KMg3CdP3 (Pmm2) by PET-OMat-S (machine-learned potential) → min. optical phonon freq. at Γ (imag. as negative) 33.65 1/cm
a-Ge₀.₀₅Sb₀.₂₇Te₀.₅₆S₀.₁₂ by r²SCAN+rVV10 (remark: a learned potential made the glass; this method failed its lab check; its conductivities tend to be low) → Allen–Feldman thermal conductivity κAF at 300 K 0.150 W/m·K, thermal diffusivity a (T = 300 K) 0.127 mm²/s
Y₅TaN₆ (C2/m, No. 12) by r2SCAN meta-GGA → principal EFG component Vzz at the Ta site 2.43 ×10²¹ V/m², tantalum electric field gradient (EFG) asymmetry parameter 0.33, magnitude of the Ta quadrupole coupling constant 186 MHz, highest ν_NQR(Ta) 39.5 MHz
Rb₂LaNpO₆ (Fm3̄m, No. 225) by r2SCAN meta-GGA → average QTAIM atomic volume of Rb 23.8 Å³, average QTAIM atomic volume of La 18.7 Å³, average QTAIM atomic volume of Np 13.1 Å³, average QTAIM atomic volume of O 15.6 Å³
Sr-åkermanite (Sr2MgSi2O7) (P-421m), at 300 K by r2SCAN meta-GGA → κL along a 3.2 W/m·K, κph ∥ b 3.2 W/m·K, κL,c 2.3 W/m·K
Ag₂Te₂S₅ (Ima2, No. 46) by r²SCAN+rVV10 → mean net atomic charge of Ag from Bader analysis 0.45 e, mean net atomic charge of Te from Bader analysis 1.20 e, mean net atomic charge of S from Bader analysis -0.66 e
SrGaOsO₅ (C2/c, No. 15) by r²SCAN shifted to the HSE06 gap → calculated E_onset − Eg 0.09 eV, photon energy at which the direct absorption coefficient reaches 10 μm⁻¹ 2.64 eV, optical absorption coefficient for vertical transitions at a wavelength of 589 nm 0.00 per μm, theoretical maximum power conversion efficiency of a 0.5 μm thick solar cell from direct absorption 10.2 %
AlSiP₃(001) surface (Pnma, No. 62), terminated by 2 P, with P beneath, from the bulk band edges by r2SCAN meta-GGA → surface ionisation energy 5.2 eV
tricalcium tungstate (C2/m, No. 12) by r2SCAN meta-GGA → energy above the ground-state hull 44 meV/atom, cohesion energy 6.15 eV atom⁻¹, crystal density 5.08 g cm⁻³, energy of formation including the spin-orbit interaction -3.018 eV atom⁻¹; vs experiment: Ca3WO6 (P21/c): formation enthalpy = -2930.5 kJ/mol (298 K)
Y₃NbO₇ (P1̄, No. 2), electrons as charge carriers by HSE06+SOC → Seebeck coefficient at 600 K and a carrier concentration of 1e+18 cm⁻³ -709 μV K⁻¹, Seebeck coefficient at 600 K and a carrier concentration of 1e+19 cm⁻³ -511 μV K⁻¹, Seebeck coefficient at 600 K and a carrier concentration of 1e+20 cm⁻³ -314 μV K⁻¹, Seebeck coefficient at 600 K and a carrier concentration of 1e+21 cm⁻³ -130 μV K⁻¹
Mg2ZrCu (P4mm) by r2SCAN meta-GGA → plasma frequency ωp 5.17 eV, Fermi velocity vF (rms) 6.29 ×10⁵ m/s, ρ0 × λ 12.1 ×10⁻¹⁶ Ω m², ωp,min 4.27 eV, max. plasma freq. 5.57 eV, resistivity × MFP along the best axis 10.8 ×10⁻¹⁶ Ω m²
a-Zn₀.₇₈Ga₀.₁₂Al₀.₁O₁.₁₁ by r²SCAN+rVV10 (remark: a learned potential made the glass; this method failed its lab check; its conductivities tend to be low) → Allen-Feldman thermal conductivity at 600 K 0.840 W/m·K
ThCo₂Ni₃(221) surface (Cmmm, No. 65) by r2SCAN meta-GGA → γ_surf 2.0 J/m2
Nb₂VB₆(101̄3) surface (P6/mmm, No. 191) by r²SCAN+rVV10 → γ_surf 2.2 J/m2
Zn2In2O5 (P63/mmc) by r2SCAN meta-GGA → powder d_eff 0.00 pm/V, maximum SHG coefficient d for parallel pump and harmonic polarizations 0.00 pm/V
TiNbZr₄Zn₆ (I4/mmm, No. 139) by GGA-PBEsol → E_form -0.2 eV atom⁻¹
tantalum tetratelluride (P4/mcc, No. 124), -0.8% uniaxial strain along [001] by HSE06 hybrid DFT → E_strained − E_unstrained 0.569 meV/atom, axial stress under uniaxial loading (tensile positive) -0.772 GPa
AgAuIn₄ (P4/mmm, No. 123) by PET-OMat-S (machine-learned potential) → E_form -0.2 eV atom⁻¹
ZnGa₂O₄(100) on a tetragonal PbTiO₃(210) substrate by r²SCAN+rVV10 → smallest cross-interface atomic separation 1.82 angstrom
Zr₂MnFe₃ (R3̄m, No. 166) by r2SCAN meta-GGA → DOS(EF) 0.34 per eV per atom
CaCu₄As₂ (P4₂/mnm, No. 136) by r2SCAN meta-GGA → closest Cu–As contact distance 2.45 angstrom, closest Ca–As contact distance 2.97 angstrom
K3CuCl5 (Ibam) by r²SCAN+rVV10 → electron effective mass along [100] 23 m0, conduction-band effective mass along c 24 m0
TiVRuAl (F4̄3m, No. 216) by r2SCAN meta-GGA → Re(ε) at 633 nm 15, ε2 at 633 nm 20
lutetium(III) fluoride (Pm3̄m, No. 221), started as R-3c by r²SCAN+D3(BJ)-ATM → average electronic part of the relative permittivity 1.945, mean long-wavelength refractive index 1.395, double refraction (ne − no) 0.000; vs experiment: LuF3 (Pnma): electronic permittivity = 2.453 (along c, 295 K, polarized infrared reflectance), refractive index = 1.525 (at 589 nm)
Re3Se2Te4 (P-6m2) by HSE06 hybrid DFT (remark: doubtful: it includes the strain energy of another functional's geometry) → E_form 0.0 eV atom⁻¹
CsCrP₂O₂Se₅ (P1, No. 1) by r²SCAN+rVV10 shifted to the HSE06 gap → calculated E_onset − Eg 0.05 eV, photon energy at which the direct absorption coefficient reaches 10 μm⁻¹ 2.33 eV, optical absorption coefficient for vertical transitions at a wavelength of 589 nm 3.3 per μm, theoretical maximum power conversion efficiency of a 0.5 μm thick solar cell from direct absorption 22.7 %
2H-moly disulfide (P6₃/mmc, No. 194) by r²SCAN+rVV10 → principal EFG component Vzz at the Mo site -7.82 ×10²¹ V/m², molybdenum electric field gradient (EFG) asymmetry parameter 0.00, magnitude of the Mo quadrupole coupling constant 4.16 MHz, highest ν_NQR(Mo) 1.25 MHz, principal EFG component Vzz at the S site -5.50 ×10²¹ V/m², sulfur electric field gradient (EFG) asymmetry parameter 0.00; vs experiment: field gradient asymmetry = 0.01 (for Mo, by magic-angle-spinning NMR, on a powder), quadrupole coupling = 3.61 MHz (for Mo, for ⁹⁵Mo, by magic-angle-spinning NMR, on a powder)
Pd₅B₂ (C2/c, No. 15) by r2SCAN meta-GGA → number of electrons in occupied 4d states per Pd atom 9.2, mean energy of the filled palladium 4d states measured from the Fermi level -3.29 eV, number of electrons in occupied 2p states per B atom 2.3, mean energy of the filled boron 2p states measured from the Fermi level -4.69 eV
Cr₃MnB₄ (Pmm2, No. 25) by r2SCAN meta-GGA → mean net atomic charge of Cr from Bader analysis 0.85 e, mean net atomic charge of Mn from Bader analysis 0.69 e, mean net atomic charge of B from Bader analysis -0.81 e
MgZn3Se4 (P-43m), interstitial Se, in the growth that favours it most by r²SCAN with HSE06 band edges (remark: further charges may be stable) → defect formation energy of the +2 charge state for EF at the valence band edge 1.21 eV, defect formation energy of the +1 charge state for EF at the valence band edge 1.61 eV, defect formation energy of the 0 charge state for EF at the valence band edge 2.00 eV, defect formation energy of the -1 charge state for EF at the valence band edge 4.93 eV, defect formation energy of the -2 charge state for EF at the valence band edge 7.71 eV
AgCuGa2O4 (P-6m2), at 4.5 GPa by HSE06 hybrid DFT → relative volume variation -2.669 %
Co(0001) contact to 1L-PtTe₂ by r²SCAN+rVV10 → work per unit area to rigidly separate the interface 1.50 J/m2, vertical separation dz at the interface 2.40 angstrom, work function Φ of the contact 5.24 eV, VL shift on addition of the two-dimensional layer -0.565 eV